DFT results

PET-MAD-S 1.6 (machine-learned potential) predicts that FrKLuAgCl6 in F-43m, cubic (remark: without LO-TO splitting) has a highest Γ-point phonon frequency of 294 cm-1.

r2SCAN+rVV10 predicts that Ba3Al2As4 in Pnma, orthorhombic (remark: without LO-TO splitting) has a highest Γ-point phonon frequency of 375 cm-1.

r2SCAN+U predicts that Sr3CoN3 in P63/m, hexagonal (remark: without LO-TO splitting) has a highest Γ-point phonon frequency of 605 cm-1.

DFT-PBEsol gives LaZnInGa2 in Imm2 (remark: without LO-TO splitting) a highest Γ-point phonon frequency of 246 cm-1.

DFT (LDA) predicts that SnTiGe2Te2 in P4mm, tetragonal (remark: without LO-TO splitting) has a highest Γ-point phonon frequency of 216 cm-1.

r2SCAN+rVV10 gives K2CaZr(C2O4)4·8H2O in I-4, tetragonal (remark: without LO-TO splitting) a highest Γ-point phonon frequency of 3643 cm-1.

r2SCAN+D3(BJ) predicts that C18Br6 in Fdd2, orthorhombic (at 1.5 GPa) (remark: without LO-TO splitting) has a highest Γ-point phonon frequency of 2227 cm-1.

When BaO (Fm-3m) is measured, the highest zone-centre phonon is 146 cm⁻¹ (infrared TO mode). DFT-PBEsol predicts that NaCl-type BaO (remark: doubtful; without LO-TO splitting) has a highest Γ-point phonon frequency of 78 cm-1.

DFT-HSE06 predicts that MgSn2As2 in R-3m, rhombohedral (remark: without LO-TO splitting) has a highest Γ-point phonon frequency of 206 cm-1.

PBEsol+U gives LiEuPSe4 in Ama2, orthorhombic (remark: without LO-TO splitting) a highest Γ-point phonon frequency of 431 cm-1.

In experiments on Bi2O2(TeO3) (Aem2), the highest zone-centre phonon is 762 cm⁻¹ (nanostructure, 20 nm, Raman). r2SCAN+rVV10 predicts that smirnite (Bi2O2(TeO3)) (remark: without LO-TO splitting) has a highest Γ-point phonon frequency of 766 cm-1.

DFT-PBEsol gives ordered Hf0.5Zr0.5RuSb in P-4m2, tetragonal (+2.4% uniaxial strain along [110]) (remark: without LO-TO splitting) a highest Γ-point phonon frequency of 206 cm-1.

DFT-r2SCAN gives ThRu2Si2 in I4/mmm, tetragonal (remark: without LO-TO splitting) a highest Γ-point phonon frequency of 386 cm-1.

DFT-r2SCAN gives YSc(BO3)2 in R-3, rhombohedral (remark: without LO-TO splitting) a highest Γ-point phonon frequency of 1241 cm-1.

DFT-r2SCAN gives SrRu(PO4)2 in C2/m, monoclinic (remark: has imaginary modes; without LO-TO splitting) a highest Γ-point phonon frequency of 1184 cm-1.

r2SCAN+U gives AgFeP2O7 in P21/c, monoclinic (remark: without LO-TO splitting) a highest Γ-point phonon frequency of 1231 cm-1.

MACE-MPA-0 (machine-learned potential) predicts that TiNbCN in Pmm2, orthorhombic (remark: without LO-TO splitting) has a highest Γ-point phonon frequency of 531 cm-1.

DFT-r2SCAN predicts that K2CdPb in Cmcm, orthorhombic (remark: without LO-TO splitting) has a highest Γ-point phonon frequency of 163 cm-1.

PET-OMat-S (machine-learned potential) predicts that Mo2Nb3N5 in P-6m2, hexagonal (remark: without LO-TO splitting) has a highest Γ-point phonon frequency of 657 cm-1.

DFT-HSE06 gives Mg3Pt2Au in P4/mmm (+0.75% biaxial strain in the (110) plane) (remark: without LO-TO splitting) a highest Γ-point phonon frequency of 313 cm-1.

HSE06+D3(BJ) gives Cu2SiO3 in Cmc21 (remark: without LO-TO splitting) a highest Γ-point phonon frequency of 1178 cm-1.

PET-OMAD-S (machine-learned potential) gives PtPdAgZn in Pmmm, orthorhombic (remark: without LO-TO splitting) a highest Γ-point phonon frequency of 220 cm-1.

In experiments on unstrained Ge (4-layer polytype, P63/mmc), the highest zone-centre phonon is 299 cm⁻¹ (powder, Raman). MACE-MPA-0 (machine-learned potential) predicts that hexagonal-diamond Ge in P63/mmc, hexagonal (+1% uniaxial strain along [1-100]) (remark: without LO-TO splitting) has a highest Γ-point phonon frequency of 274 cm-1.

DFT-r2SCAN gives Ge3Se2S in C2/m, monoclinic (remark: has imaginary modes; without LO-TO splitting) a highest Γ-point phonon frequency of 187 cm-1.

PET-OMat-S (machine-learned potential) gives MnPtCu2 in P4/mmm (remark: without LO-TO splitting) a highest Γ-point phonon frequency of 232 cm-1.

Experiment gives CaFe2O4 (Pnma) a highest zone-centre phonon of 654 cm⁻¹ (single crystal, 300 K, polarized Raman scattering). r2SCAN+U predicts that CaFe2O4 in Cmcm, orthorhombic (remark: without LO-TO splitting) has a highest Γ-point phonon frequency of 681 cm-1.

DFT-HSE06 gives ordered Cd0.75Hg0.25Te in R3m, rhombohedral (+2.25% uniaxial strain along [1-100]) (remark: without LO-TO splitting) a highest Γ-point phonon frequency of 154 cm-1.

r2SCAN+D3(BJ) gives Bi2Te5 in C2/m, monoclinic (remark: without LO-TO splitting) a highest Γ-point phonon frequency of 152 cm-1.

r2SCAN+rVV10 gives ordered Bi2Se1.5S1.5 in Pmc21, orthorhombic (remark: without LO-TO splitting) a highest Γ-point phonon frequency of 280 cm-1.

DFT-r2SCAN gives orthorhombic Cs2SO4 (remark: without LO-TO splitting) a highest Γ-point phonon frequency of 1134 cm-1.

Experimentally, CuSbS2 (orthorhombic chalcostibite, Pnma) has a highest zone-centre phonon of 332 cm⁻¹ (film, Raman spectroscopy). vdW-DF3-opt2 predicts that chalcostibite CuSbS2 in Pnma, orthorhombic (remark: without LO-TO splitting) has a highest Γ-point phonon frequency of 332 cm-1.

MACE-MPA-0 (machine-learned potential) predicts that Pb2CdSnSe4 in P2/m, monoclinic (remark: without LO-TO splitting) has a highest Γ-point phonon frequency of 143 cm-1.